DFT results

As measured, unstrained ZrZn2 (Fd-3m) has a volume of 16.86 Å³/atom (diffraction). At the DFT-LDA level, cubic Laves phase ZrZn<sub>2</sub> (-3% uniaxial strain along [001]) shows a volume of 15 Å³/atom.
According to HSE06 hybrid DFT, tetragonal NaLiCu<sub>2</sub>S<sub>2</sub> in P-42m has a calculated band gap of 1.9 eV.
In the lab, unstrained IrSn (NiAs type, P63/mmc) shows a = 3.988, c = 5.567 Å. According to DFT (PBEsol), NiAs-type IrSn (-1.6% biaxial strain in the (0001) plane) has a lattice constant a of 3.917 Å, a lattice constant c of 5.674 Å, a density of 13.70 g/cm³, a mean distance to the nearest neighbour of 2.669 Å, a shortest distance from Ir to its first shell of neighbours of 2.669 Å and a longest distance from Ir to its first shell of neighbours of 2.837 Å.
According to r2SCAN meta-GGA, tetragonal Li<sub>5</sub>TiN<sub>3</sub> in I-4m2 has a volume of 10 Å³/atom.
According to HSE06 hybrid DFT, monoclinic zinc disulfate in C2 has a volume of 12 Å³/atom.
According to DFT (PBEsol), monoclinic BaMg<sub>2</sub>BiAs in C2/m has a transverse speed of sound in a polycrystal of 2.301 km/s, an elastic Debye temperature of 244.9 K and a hole mass (harmonic mean over directions) of 0.161 m_e.
According to SevenNet-l3i5 (machine-learned potential), monoclinic Ba<sub>2</sub>Bi<sub>2</sub>O<sub>2</sub>Se<sub>3</sub> in C2/m has an energy of formation of -1.5 eV/atom.
Experimentally, Ca2ZnN2 (I4/mmm) has a band gap of 1.6 eV (crystalline Ca2ZnN2, powder). At the HSE06@PBE level, tetragonal Ca<sub>2</sub>ZnN<sub>2</sub> in I4/mmm shows a calculated band gap of 1.8 eV.
According to r2SCAN meta-GGA, Cu(OH)F in Pna21 has a density of 4.76 g/cm³, an energy above competing phases of 26 meV/atom and a cohesive energy of 3.77 eV/atom.
According to PBEsol, Al2O3: α-Al2O3 with 1 C, 1 N and 1 H added, and 1 Al removed, in charge state −1, structure ead434 has an energy from the start of -0.89 eV.
At the DFT (PBEsol) level, Ca substituting for La in Sr2LaRuO6 in R-3 (1 in 4) (remark: not the ground state) shows a largest spin moment on one atom of 1.377 μB.
According to HSE06 hybrid DFT, orthorhombic CsRbPd<sub>2</sub>Te<sub>4</sub> in C222<sub>1</sub> has a calculated least direct gap of 1.21 eV.
Measurements on Rb2PbCl6 (Fm-3m) find a = 10.22 Å (K2PtCl6 type (J1_1)). At the r2SCAN meta-GGA level, Rb2PbCl6 in Fm-3m shows a density of 3.620 g/cm³, a mean distance to the nearest neighbour of 2.782 Å, a lattice constant a of 10.27 Å and a mean distance from the Pb site to its 6 nearest neighbours of 2.539 Å.
According to r2SCAN meta-GGA, tetragonal Ca<sub>26</sub>CrS<sub>27</sub> in I4/mmm (remark: the magnetic order is undecided) has a net moment of 0.1 μB/atom.
According to r²SCAN+rVV10, rhombohedral InAlSe<sub>3</sub> in R3m has a net moment of 0.0 μB/atom.
At the r²SCAN+U level, rhombohedral CoPtF<sub>6</sub> in R-3 shows an energy of formation of -1.9 eV/atom.